DFT results

Hf₂AlNbN₄ in I4̄m2 by PBEsol → DOS within ~0.2 eV of EF 0.223 states/eV per atom, shear modulus (VRH average) 171.4 GPa, modulus of elasticity (Hill average) 427.6 GPa, c11 587.0 GPa, c12 127.5 GPa, c13 121.4 GPa
MoWC₂ in P3̄m1 by PBE+SOC → DOS within ~0.2 eV of EF 0.294 states/eV per atom, mean carrier speed at the Fermi energy 3.337 10⁵ m/s
LuCu₂Si₂ in I4/mmm, on the lattice of CaCu2Si2 by PBEsol → DOS within ~0.2 eV of EF 0.245 states/eV per atom
MoIrCo₂ in P4/mmm by r2SCAN → DOS within ~0.2 eV of EF 0.685 states/eV per atom, mean carrier speed at the Fermi energy 3.331 10⁵ m/s, spin polarisation in the vicinity of the Fermi level 20.34 %, maximum local spin moment 0.812 Bohr magnetons
ZrMoRu₂N₂ in P4mm by PBE → DOS within ~0.2 eV of EF 0.831 states/eV per atom
nickel monoaluminide (NiAl) in P4/mmm, on the lattice of TiAl by PBEsol → DOS within ~0.2 eV of EF 0.660 states/eV per atom, mean carrier speed at the Fermi energy 4.607 10⁵ m/s, maximum local spin moment 0.000 Bohr magnetons
ScAuGe in P6₃mc by PBE (remark: doubtful) → DOS within ~0.2 eV of EF 0.182 states/eV per atom
Sc₂BSi₂ in I4/mmm by r2SCAN → DOS within ~0.2 eV of EF 0.472 states/eV per atom
copper (Cu), at 1.5 GPa by PBEsol → DOS within ~0.2 eV of EF 0.298 states/eV per atom, mean carrier speed at the Fermi energy 10.88 10⁵ m/s, free-carrier plasma energy averaged over all directions 9.104 eV, direction-averaged resistivity scaling figure of merit (ρ0λ) 6.488 10⁻¹⁶ Ω m²; vs expt.: Cu (Fm-3m) at ambient pressure: plasma energy 8.8 eV (Drude fit to optical data)
WC-type niobium nitride, at 4.5 GPa by PBEsol → DOS within ~0.2 eV of EF 0.119 states/eV per atom, free-carrier plasma energy averaged over all directions 1.710 eV, in-plane Drude plasma frequency 1.825 eV, direction-averaged resistivity scaling figure of merit (ρ0λ) 54.75 10⁻¹⁶ Ω m², (ρλ)_ab 49.06 10⁻¹⁶ Ω m², c-axis resistivity scaling figure of merit (ρ0λ) 71.28 10⁻¹⁶ Ω m²; vs expt.: NbN (Fm-3m): plasma energy 10.6 eV (film, ellipsometry), plasma energy 7.17 eV (film, 295 K, Drude-Lorentz fit to published optical spectra)
LiMgAgSn in F4̄3m by PBEsol → DOS within ~0.2 eV of EF 0.186 states/eV per atom, mean carrier speed at the Fermi energy 8.835 10⁵ m/s, shear modulus (VRH average) 19.41 GPa, modulus of elasticity (Hill average) 52.46 GPa, c11 64.35 GPa, c12 56.04 GPa
LuAuGe in P6₃mc, at 12 GPa by PBEsol → DOS within ~0.2 eV of EF 0.151 states/eV per atom, free-carrier plasma energy averaged over all directions 2.028 eV, in-plane Drude plasma frequency 2.228 eV, Drude plasma frequency for light polarized along c 1.551 eV, direction-averaged resistivity scaling figure of merit (ρ0λ) 61.95 10⁻¹⁶ Ω m², (ρλ)_ab 55.64 10⁻¹⁶ Ω m²